Q: What does r2SCAN meta-GGA give for Ti₄ZrHf (space group P6/mmm)?
A: The calculated density is 6.68 g/cc, the cohesive energy is 5.11 eV atom⁻¹ and the DOS at the Fermi level is 0.86 per eV per atom.

Task: estimate the DFT (PBE) result for Ta₃SiB₄ (space group Pmmm).
Answer: net magnetization 0.00 μB per atom

Q: What does PET-OMat-S (machine-learned potential) give for AgIrMoW (space group Pmm2)?
A: The G_Hill is 99.75 GPa, the Young's modulus E in the Hill approximation is 263.3 GPa, the VRH Poisson's ratio is 0.320, the longitudinal sound velocity vl (polycrystalline) is 4.942 km/s, the transverse elastic wave velocity in the polycrystal is 2.544 km/s and the Debye temperature from elastic wave velocities is 339.3 K.

Q: What does r2SCAN meta-GGA give for HfAuZn (space group P63/mmc)?
A: The calculated density is 13.64 g/cc, the cohesive energy is 4.16 eV atom⁻¹ and the DOS at the Fermi level is 0.39 per eV per atom.

Q: What does r2SCAN meta-GGA give for fcc Ca (space group Fm-3m) (+2% biaxial strain in the (111) plane, other dimensions held)?
A: The density of states N(E) averaged over approximately EF ± 0.2 eV is 1.202 states/eV per atom, the average band velocity magnitude at EF is 4.808 10⁵ m/s, the polarization-averaged intraband plasma energy is 4.748 eV, the c-axis Drude plasma frequency is 4.872 eV, the directionally averaged resistivity–mean free path product is 12.72 10⁻¹⁶ Ω m² and the (ρλ)_ab is 13.17 10⁻¹⁶ Ω m².

As measured, unstrained LaH2 (Fm-3m) has a resistivity of 30 μΩ cm (295 K).
Q: What does r2SCAN meta-GGA give for fluorite-type LaH₂ (-1% isotropic strain within the (001) plane)?
A: The lowest zone-center optical phonon frequency (negative if imaginary) is 818.5 cm-1, the basal-plane ρe-ph at 300 K is 20.67 μΩ cm, the 300 K lattice-scattering resistivity along c is 22.01 μΩ cm, the electron-phonon coupling parameter is 0.257 and the electron mean free path at 300 K is 8.275 nm.

Task: estimate the the Bethe-Salpeter equation (on r2SCAN's bands) result for CaHF (space group Pnma).
Answer: Bethe-Salpeter binding energy Eb of the first singlet exciton 1.265 eV, E(first bright exciton) − E(S1) 25 meV, splitting between the lowest singlet and the first non-dark singlet 25 meV, total oscillator strength per unit volume of the lowest-energy bright exciton 4.23 per nm³ and ΔEST 483.4 meV

Task: estimate the r2SCAN+D3(BJ) result for AlGaN₂ (space group P3m1) (-1.2% isotropic strain within the (0001) plane).
Answer: calculated band gap 3.57 eV

In experiments on SrF2 (Fm-3m), the electronic permittivity is 2.07 (on a single crystal). In experiments on unstrained SrF2 (C1, Fm-3m), the refractive index is 1.442 (at 589 nm).
Task: estimate the DFT (PBEsol) result for SrF₂ (space group Fm3̄m) (with the lattice vectors of BaF₂).
Answer: lowest zone-center optical phonon frequency (negative if imaginary) 111.0 cm-1, mean electronic dielectric constant ε∞ 2.155, orientationally averaged refractive index in the long-wavelength limit 1.468 and optical birefringence (extraordinary minus ordinary) 0.000

Q: What does r2SCAN+U give for Ba₃Mo₂O₁₈P₄ (space group P1̄)?
A: The calculated density is 4.29 g/cc and the energy relative to the most stable decomposition products is -6 meV/atom.

Task: estimate the r2SCAN+U result for CoNa₃O₄ (space group Pmn2₁).
Answer: calculated density 2.75 g/cc

Task: estimate the r2SCAN+rVV10 result for PtSr₂ (space group Fm3̄m).
Answer: formation energy -0.68 eV atom⁻¹

Task: estimate the HSE06 hybrid DFT result for Bi4GaB11S24 (space group P1).
Answer: calculated smallest valence-to-conduction band separation at the same k-point 3.17 eV and calculated SOC-corrected band gap 2.64 eV

Q: What does r2SCAN+D4 give for Y₂ONCl (space group P3m1)?
A: The volume is 17.5 Å³/atom.

Experimentally, Mn2B (tetragonal, I4/mcm) has a formation enthalpy of -91.6 kJ/mol, or -0.316 eV/atom (298 K).
Q: What does r2SCAN meta-GGA give for Mn₂B (space group P6̄2m)?
A: The formation energy is -0.21 eV atom⁻¹.

Q: What does r2SCAN with independent particles and HSE06's gap give for Cu₃La₃Sb₄ (space group I4̄3d) (gap: HSE06, wavelength: 589, thickness: 500)?
A: The high-frequency dielectric constant ε∞ in the independent-particle approximation is 20.54.

Task: estimate the r2SCAN meta-GGA result for MoY₆O₁₂ (space group R3̄).
Answer: net magnetization 0.00 μB per atom

Q: What does r2SCAN+rVV10 give for Nb₆TaC (space group Cm)?
A: The formation energy is -0.19 eV atom⁻¹.

Q: What does DFT (PBE) give for Na2PtS2 (space group Cmc21)?
A: The calculated density is 4.90 g/cc, the energy relative to the most stable decomposition products is -54 meV/atom and the cohesive energy is 3.64 eV atom⁻¹.

Q: What does DFT (PBE) give for MnCuLiS₂ (space group P2₁/m)?
A: The formation energy is -0.70 eV atom⁻¹.

Q: What does HSE06 hybrid DFT give for TlCs₂SbBr₆ (space group Fm3̄m)?
A: The net magnetization is 0.00 μB per atom.

Task: estimate the HSE06@PBE result for SnSi₄Ge₅ (space group I4̄) (under uniaxial strain of +2% in the [100] direction).
Answer: calculated band gap 0.95 eV

Q: What does r2SCAN+rVV10 give for Ca₃GeS₄ (space group R3m)?
A: The hole effective mass in the heaviest direction is 0.25 m_e, the vertical energy spacing from the valence band edge to the next band below is 2.71 eV, the smallest splitting between the lowest and next conduction bands near the conduction band minimum is 0.38 eV and the minimum splitting between the top two valence bands near the VBM is 2.59 eV.

Task: estimate the PBE+rVV10L result for antiperovskite InNi₃N.
Answer: volume 11.5 Å³/atom

Task: estimate the PBEsol against the same mixture result for Pd₃NaH (space group Pm3̄m) (compare: mixture).
Answer: ΔE vs. competing-phase mixture (PBEsol) 48 meV/atom

Task: estimate the r2SCAN meta-GGA result for KBaNbO4 (space group I4mm).
Answer: formation energy -2.88 eV atom⁻¹

Task: estimate the r2SCAN meta-GGA result for ScBa₂LiO₄ (space group P4/mmm).
Answer: calculated density 4.77 g/cc, energy relative to the most stable decomposition products 81 meV/atom and cohesive energy 5.55 eV atom⁻¹

Q: What does r2SCAN meta-GGA give for Ba2ScOsO6 (space group P4/mmm)?
A: The calculated density is 7.40 g/cc, the energy relative to the most stable decomposition products is 42 meV/atom and the cohesive energy is 6.08 eV atom⁻¹.

Q: What does r2SCAN meta-GGA give for CuNi4O5 (space group C2/m)?
A: The formation energy is -1.04 eV atom⁻¹.

Measurements on Fe2Ca2O5 (Pnma) find a volume of 12.46 Å³/atom (300 K, diffraction).
Q: What does r2SCAN+U+rVV10 give for Fe₂Ca₂O₅ (space group Pmc2₁)?
A: The volume is 12.6 Å³/atom.

Q: What does r2SCAN meta-GGA give for Al₄Au₂Y₃ (space group P6̄2m)?
A: The formation energy is -0.71 eV atom⁻¹.

Task: estimate the r2SCAN meta-GGA result for SrS₂ (space group I4/mcm).
Answer: calculated density 3.49 g/cc and cohesive energy 4.19 eV atom⁻¹